Computed values

Crystal	Symmetry	System	Method	Remark	Result	experimental value
L-SbOF	Pnma	S on F's site	r²SCAN+rVV10 with HSE06 band edges	further charges may be stable	no-phonon line energy for electron trapping by the defect in charge state 0 2.91 eV; relaxation energy for electron capture in charge state 0 0.68 eV; mean phonon energy E<sub>ph</sub> for capture of an electron by the 0 charge state 48 meV; lower bound to the Huang-Rhys S factor for electron capture at a centre in charge state 0 14.3; classical activation energy for non-radiative electron capture by a centre of charge 0 1.83 eV; emission peak energy for radiative electron capture in charge state 0 2.23 eV	-
Mg3Sb2	P2/m	-	DFT (r2SCAN)	-	G 13 GPa; Young's modulus of elasticity 36 GPa	Mg3Sb2 (P-3m1): shear modulus 15.7 GPa (resonant ultrasound spectroscopy), Young's modulus 41 GPa (approximate value)
RuPSe	P2<sub>1</sub>/c	evaluated at temperature T = 600 K	DFT (r2SCAN)	-	phonon frequency below which 50% of the heat is carried for a grain size of 100 nm 111 cm-1; phonon frequency below which 90% of the heat is carried for a grain size of 100 nm 194 cm-1	-
CuNa<sub>2</sub>KO<sub>2</sub>	I4mm	-	hybrid DFT (HSE06)	-	calculated band gap E<sub>g</sub> 3.28 eV	-
TlZnBe3F9	P-6c2	-	DFT (r2SCAN)	-	energy above the ground-state hull 0.0 meV atom⁻¹; cohesive energy 4.74 eV atom⁻¹; mass per unit volume 4.17 g/cm3; formation enthalpy with spin-orbit coupling -3.091 eV atom⁻¹	-
CuCa<sub>2</sub>N	Cmcm	-	DFT (r2SCAN)	-	mass per unit volume 3.44 g/cm3; cohesive energy 3.78 eV atom⁻¹; electronic DOS g(E<sub>F</sub>) 0.117 per eV per atom	-
Ni<sub>2</sub>BiBP<sub>2</sub>O<sub>10</sub>	P2<sub>1</sub>/m	-	r²SCAN+U	-	electron effective mass m<sub>n</sub>* (density of states) 11 mₑ; conduction-band effective DOS at 300 K 9.2e+20 cm⁻³; energy distance to the next-lowest conduction band with the same spin orientation 0.07 eV; hole effective mass 11 mₑ; m<sub>dh</sub>* 11 mₑ; VB effective density of states at 300 K 8.8e+20 cm⁻³	-
Bi(0001)/BaO-terminated BaSnO<sub>3</sub>(001) (cubic perovskite type) stack	-	-	r²SCAN+rVV10	-	equilibrium interfacial distance d<sub>0</sub> 2.73 Å	-
Rb2Al2AsP	P2/c	2 + 2 superlattice	PET-OMat-S+D3(BJ) (machine-learned potential)	-	average volume per atom 26.1 Å³/atom	-
Mg2PdBi	Pmma	-	DFT (r2SCAN)	-	unscreened plasma frequency 5.78 eV; root-mean-square Fermi velocity 8.66 ×10⁵ m/s; bulk resistivity × electron mean free path 14.1 ×10⁻¹⁶ Ω m²; plasma frequency along the direction where it is lowest 4.54 eV; max. plasma freq. 7.15 eV; product of resistivity and electron mean free path along the most favourable axis 10.4 ×10⁻¹⁶ Ω m²	-
Ca3RhO6	R-3	-	DFT (r2SCAN)	-	band gap pressure coefficient 11.0 meV/GPa; calculated change in band gap per unit volumetric strain -1.24 eV; calculated volume deformation potential of the minimum direct band gap -0.44 eV; volume scaling exponent of the magnetic moment 0.12; bulk modulus B 113 GPa	-
In<sub>4</sub>HgTe<sub>3</sub>	P2/c	-	r²SCAN+rVV10	-	average self-force constant of Hg 46 N/m; average self-force constant of In 44 N/m; average self-force constant of Te 57 N/m	-
NbRbSBr<sub>4</sub>	P4/n	-	DFT (r2SCAN)	-	net magnetic moment μ 0.00 μB/atom	-
Ni<sub>4</sub>TiZrHfAs<sub>4</sub>	Pm	-	DFT (r2SCAN)	-	total DOS at the Fermi energy calculated with SOC 0.18 per eV per atom	-
MnCa<sub>5</sub>P<sub>4</sub>	Cm	(010) slab, t<sub>film</sub> = 6.1 Å	DFT (r2SCAN)	not the ground state	mean nearest-neighbor separation 2.633 Å; geometric slab thickness excluding atomic radii 4.514 Å; smallest interatomic separation 2.293 Å	-
tetragonal CuInS<sub>2</sub>(110)/cubic CuBr(110) interface	-	-	hybrid DFT (HSE06)	not checked against measurements	VBM of CuInS<sub>2</sub> relative to CuBr -0.16 eV; CBM of CuInS<sub>2</sub> relative to CuBr -1.14 eV	-
Ga<sub>4</sub>CaSr	F-43m	-	hybrid DFT (HSE06)	doubtful	N(E) within ~0.4 eV of E<sub>F</sub> 0.463 states/eV per atom	-
BaZrI<sub>6</sub>O<sub>18</sub>	P-1	-	r²SCAN shifted to the HSE06 gap	-	real part of the refractive index at 589 nm with the electric field 42° off the a axis 1.97; index of refraction at 35° to the b-axis for a wavelength of 589 nm 1.99; 589 nm refractive index for polarization 45° off the c-axis 2.05	-
BaCeCuS4	P21/m	-	DFT (r2SCAN)	-	imaginary dielectric function ε<sub>2</sub> (interband only) at 3 eV 2.2; imaginary dielectric function ε<sub>2</sub> (interband only) at 5 eV 5.7	-
MoNb<sub>10</sub>	C2/m	under 4 GPa pressure	N12	-	N(E) within ~0.4 eV of E<sub>F</sub> 1.305 states/eV per atom	-
Sn<sub>2</sub>Zr<sub>3</sub>Se<sub>8</sub>	C2/m	Sn monovacancy (VSn), at the chemical potential limit most favorable to the defect	r²SCAN+rVV10 with HSE06 band edges	further charges may be stable	formation energy at the VBM for charge state +2 1.93 eV; formation energy at the VBM for charge state 0 1.05 eV; formation energy at the VBM for charge state -2 1.16 eV	-
AgHf<sub>2</sub>Mg	P4mm	-	DFT (r2SCAN)	-	bulk elastic modulus 87 GPa	-
ScPd5	P-62m	-	DFT (r2SCAN)	-	spectral reflectance R(λ) at 450 nm 53 %; spectral reflectance R(λ) at 550 nm 60 %; spectral reflectance R(λ) at 633 nm 62 %; spectral reflectance R(λ) at 650 nm 62 %	-
C<sub>13</sub>H<sub>16</sub>FNO	P2<sub>1</sub>	-	r²SCAN+rVV10 shifted to the HSE06 gap	-	zero-frequency electronic refractive index 1.70; optical permittivity ε<sub>opt</sub> 2.88; refractive index at 589 nm 1.73; optical birefringence (λ → ∞) 0.146; Δn at 589 nm 0.160; Abbe coefficient 30	-
Al<sub>5</sub>Ru<sub>6</sub>Ge	Cmmm	-	DFT (r2SCAN)	metallic, and in good metals electrons carry most of the heat	Pugh ratio (K/G) 1.89; compressional wave velocity 6.75 km s⁻¹; shear wave velocity 3.76 km s⁻¹; average sound velocity 4.18 km s⁻¹; θ<sub>D</sub> 526 K; minimum phonon thermal conductivity 1.4 W/(m K)	-
TeO2	Pmc21	-	r²SCAN+rVV10	has imaginary modes	phonon ω<sub>min</sub> (imaginary modes negative) -93 cm-1; highest lattice vibrational frequency 811 cm-1; highest LO phonon frequency at Γ 794 cm-1	-
Zn<sub>5</sub>MgSe<sub>2</sub>Te<sub>4</sub>	P3m1	biaxially strained by -1.2% in the (0001) plane	DFT (PBEsol)	-	average volume per atom 26.3 Å³/atom	-
AlFe<sub>2</sub>Ba<sub>3</sub>O<sub>9</sub>	P-3m1	-	r²SCAN+U	-	g(E<sub>F</sub>) 0.40 per eV per atom	-
VSr<sub>2</sub>N<sub>3</sub>	C2/c	(010) slab, 2 Sr termination above 2 N	DFT (r2SCAN)	-	surface energy per unit area 0.73 J/m2	-
NbVPd4	C2/m	-	DFT (r2SCAN)	-	maximum spin moment within an atomic sphere 1.59 μ_B	-
InAg<sub>5</sub>Y<sub>12</sub>	Immm	(111) slab	DFT (r2SCAN)	-	surface energy per unit area 1.08 J/m2	-
Ba3Sr3ZnIn2	P-62m	-	DFT (r2SCAN)	-	main component V<sub>zz</sub> of the EFG tensor at In 14.5 ×10²¹ V/m²; asymmetry parameter of the electric field gradient at In 0.00; absolute value of eQV_zz/h at the indium nucleus 271 MHz; highest In NQR frequency 45.1 MHz	-